First-principles data

Crystal, Space group, System, Theory, Remark, Result, lab value
copper metaborate, P42/mnm, -, r2SCAN+U, -, volume 8 Å³/atom, CuB2O4 (I-42d): volume = 8.82 Å³/atom (diffraction)
In2Eu6NH, Fm-3m, -, r2SCAN+rVV10, -, formation energy -0.7 eV/atom, -
In4GaN3As2, R3m, -, GGA-PBEsol, -, volume 19 Å³/atom, -
I4/mmm TiAl3(001) on R-3m YOF(0001), -, -, r2SCAN+rVV10 with HSE06 band edges, this method failed a lab check: a barrier's change between two metals on one substrate, electron barrier 1.92 eV; hole barrier 4.74 eV, -
ZnPt2Si2, C2/m, -, AM05, -, formation energy -0.5 eV/atom, -
L12 Ir3Ta, -, -, r²SCAN, -, density of states within about 0.2 eV of the Fermi level 0.315 states/eV per atom; mean Fermi velocity 6.595 10⁵ m/s; shear modulus (Hill average) 225.8 GPa; Young's modulus (Hill average) 557.6 GPa; elastic constant C11 576.4 GPa; elastic constant C12 237.7 GPa, -
4H-silicon carbide, -, Be_Si center, HSE, -, transition level above valence band (0/-1) 0.35 eV; transition level below conduction band (0/-1) 2.79 eV; transition level above valence band (-1/-2) 1.13 eV; transition level below conduction band (-1/-2) 2.01 eV, "SiC (6H, P63mc): defect level above the valence band = 0.6 eV (for Be, acceptor, deep Be centres with adjacent C vacancy); SiC (phase not stated): defect level above the valence band = 0.6 eV (for Be, acceptor, simplified-model analysis, Hall measurements), defect level above the valence band = 0.42 eV (for Be, Hall mobility, acceptor, one of two levels of double acceptor, simplified analysis, Hall measurements)"
Pt2RuV, P4/mmm, -, GGA-PBEsol, -, longitudinal speed of sound in a polycrystal 5.696 km/s; transverse speed of sound in a polycrystal 3.249 km/s; elastic Debye temperature 446.8 K, -
strontium niobium oxynitride, Ima2, -, r2SCAN shifted to the HSE06 gap, -, refractive index at long wavelengths 2.73; electronic permittivity 7.46; refractive index at 589 nm 2.73; birefringence at long wavelengths 0.822; birefringence at 589 nm 0.555; onset of direct absorption at 1 per μm 1.38 eV, -
Ru2Si, Pnma, -, r²SCAN, -, density 9.81 g/cm³; energy above competing phases 39 meV/atom; cohesive energy 6.15 eV/atom; states at Fermi level 0.73 per eV per atom, density = 9.75 g/cm³ (orthorhombic)
Pd9Mn2Y, P4/mmm, -, r²SCAN, -, volume 16 Å³/atom, -
cesium manganese ferrocyanide, Fm-3m, -, r²SCAN, -, field gradient Vzz (Cs) 0.00 ×10²¹ V/m²; field gradient Vzz (Mn) 0.00 ×10²¹ V/m²; field gradient Vzz (Fe) 0.00 ×10²¹ V/m²; field gradient Vzz (C) -6.21 ×10²¹ V/m²; field gradient's asymmetry (C) 0.00; field gradient Vzz (N) -5.77 ×10²¹ V/m², -
Pb2CaO2Br2, Pnma, -, "a hybrid's calculation of manganese's light (HSE06 ΔSCF on r2SCAN+U's structure, scaled to measurement)", -, energy of Mn²⁺'s emission 2.03 eV, -
Nb3Pt contact to 4H-SiC (0001), -, -, r²SCAN, -, interface energy 1.59 J/m², -
PtBaO2, Cmcm, -, r²SCAN, -, energy above hull 75 meV/atom; cohesive energy 5.11 eV/atom; density 8.28 g/cm³; formation energy with spin-orbit coupling -1.753 eV/atom, -
CuHf3, Pm-3n, -, r²SCAN, -, interband ε2 (3 eV) 13; interband ε2 (5 eV) 6.1, -